Experimental results

Researchers measured K (bcc, Im-3m, 2 atoms per cell, 293 K) and found that its unit cell volume is 151 Å³.

When Ga2Y3 (Ga2Gd3 type, I4/mcm, 80 atoms per cell) is measured, the unit cell volume is 2010 Å³.

Researchers measured Ba(ClO4)2(H2O)3 (similar to LiClO4.3H2O type, P63/m, Z = 2) and found that its unit cell volume is 442 Å³.

Researchers measured TaCoTe2 (P21/c, Z = 4, 298 K, diffraction) and found that its unit cell volume is 355 Å³.

Researchers measured CoP4H16N2O16 (P-1, 39 atoms per cell, 301 K, diffraction) and found that its unit cell volume is 381 Å³.

Researchers measured NH4H2PO4 (KDP type, I-42d, 48 atoms per cell, 298 K) and found that its unit cell volume is 425 Å³.

Researchers measured YbTe (Fm-3m, 8 atoms per cell) and found that its unit cell volume is 257 Å³.

When HoMnO3 (orthorhombic perovskite (Pbnm), Pnma, 20 atoms per cell, ceramic, 300 K, Pbnm setting, powder XRD) is measured, the unit cell volume is 226 Å³.

Researchers measured Ca3Fe2Si3O12 (Ia-3d, 160 atoms per cell, 293 K, diffraction) and found that its unit cell volume is 1760 Å³.

Researchers measured CaAl4 (D1_3, I4/mmm, 10 atoms per cell) and found that its unit cell volume is 210 Å³.

When AmSiO4 (ZrSiO4 type, I41/amd, Z = 4) is measured, the unit cell volume is 293 Å³.

Researchers measured CuHgSI (Pna21, Z = 4, diffraction) and found that its unit cell volume is 419 Å³.

When AgGaS2 (I-42d, 16 atoms per cell, X-ray diffraction) is measured, the unit cell volume is 342 Å³.

When CaFe2As2 (tetragonal ThCr2Si2-type, I4/mmm, 10 atoms per cell, 300 K, diffraction) is measured, the unit cell volume is 178 Å³.

When K2C3O5N4 (P21/c, Z = 4, 296 K, diffraction) is measured, the unit cell volume is 748 Å³.

Researchers measured EuAuP (P63/mmc, Z = 2) and found that its unit cell volume is 133 Å³.

When NaLiTe (Pnma, 12 atoms per cell, diffraction) is measured, the unit cell volume is 301 Å³.